DFT results

FePtO4 (space group I4_1md, no. 109) / r2SCAN+U / V/N: 10.7 Å^3/atom
InGa2AlSb4 (space group P-42m), +1% biaxial strain in the (001) plane / PBEsol / V/N: 30.4 Å^3/atom
Cu2Mg0.25Mn0.75SiSe4 (space group Pmn2_1, no. 31), configurationally random alloy / r2SCAN / V/N: 21.8 Å^3/atom
KAg2PtF8 (space group P-1, no. 2) / r2SCAN / V/N: 14.8 Å^3/atom
PtAl5 (space group P-3m1) / r2SCAN+SOC / V/N: 15.7 Å^3/atom
NaGaSiO4 (space group I-4, no. 82) / MS1 / V/N: 13.6 Å^3/atom
lanthanum oxyfluoride (LaOF) (space group P4/nmm, no. 129) / MACE-MPA-0 (machine-learned potential) / V/N: 14.4 Å^3/atom; vs lab value: volume 16.32 Å³/atom (diffraction)
Mn7Ti2O18 (space group C2/m, no. 12) / r2SCAN+U / V/N: 10.0 Å^3/atom
BaSrInVO6 (space group F-43m, no. 216) / TM / V/N: 13.1 Å^3/atom
PbTaNbV2O11 (space group R3m), +2% biaxial strain in the (0001) plane / r2SCAN / V/N: 15.6 Å^3/atom
Ca2NiPt3Al4 (space group P-4m2, no. 115) / r2SCAN / V/N: 18.2 Å^3/atom
AuSb2P (space group Pmm2) / r2SCAN / V/N: 23.0 Å^3/atom
ZrSnO4 (space group I41md) / r2SCAN / V/N: 12.6 Å^3/atom
K4EuP2S8 (space group Ibam, no. 72) / r2SCAN+rVV10 / V/N: 25.3 Å^3/atom; vs lab value: volume 26.17 Å³/atom (168 K, diffraction)
HfZrSe3Te (space group P3m1, no. 156) / optPBE-vdW / V/N: 27.8 Å^3/atom
Rb3ZnCl5 (space group I4/mcm, no. 140) / r2SCAN+rVV10 / V/N: 29.2 Å^3/atom
LaPtSb (space group F-43m, no. 216) / LDA / V/N: 25.2 Å^3/atom
zinc(II) oxide (ZnO) (space group Pa-3, no. 205) / r2SCAN / V/N: 10.8 Å^3/atom; vs lab value: ZnO (P63mc): volume 11.90 Å³/atom (293 K, diffraction)
full-Heusler Ru2MnGe / rVV10 / V/N: 13.8 Å^3/atom
Zr8Au4ZnHg3 (space group Immm, no. 71) / PBEsol / V/N: 19.3 Å^3/atom
LaPd5 (space group P6/mmm, no. 191) / r2SCAN / V/N: 18.4 Å^3/atom; vs lab value: volume 17.97 Å³/atom (diffraction)
CdSc3(BO3)4 (space group R32, no. 155) / r2SCAN / V/N: 10.9 Å^3/atom
Mg3In2B2 (space group R-3m, no. 166) / r2SCAN / V/N: 16.8 Å^3/atom
Li2SrSe2 (space group P-3m1, no. 164) / MACE-MPA-0 (machine-learned potential) / V/N: 23.7 Å^3/atom
Ba2Y2LiAg3 (space group I4mm, no. 107) / r2SCAN / V/N: 29.0 Å^3/atom
promethium(III) oxide (Pm2O3) (space group P-3m1, no. 164) / MACE-MPA-0 (machine-learned potential) / V/N: 15.2 Å^3/atom
magnesium pyrovanadate (Mg2V2O7) (space group C2/m, no. 12) / optB88-vdW / V/N: 12.4 Å^3/atom; vs lab value: Mg2V2O7 (P-1): volume 12.13 Å³/atom (diffraction)
Ga2ZrO3 (space group P-31m, no. 162) / r2SCAN / V/N: 15.5 Å^3/atom
RbGeTe3 (space group P-1, no. 2) / r2SCAN+rVV10 / V/N: 37.0 Å^3/atom
Hf3Ti2Rh3 (space group Immm) / r2SCAN / V/N: 17.2 Å^3/atom
vanadium monoselenide (VSe) (space group Cmcm, no. 63) / mBEEF / V/N: 18.4 Å^3/atom; vs lab value: VSe (P63/mmc): volume 16.59 Å³/atom (diffraction)
NiTi4S8 (space group R-3m, no. 166) / r2SCAN / V/N: 18.4 Å^3/atom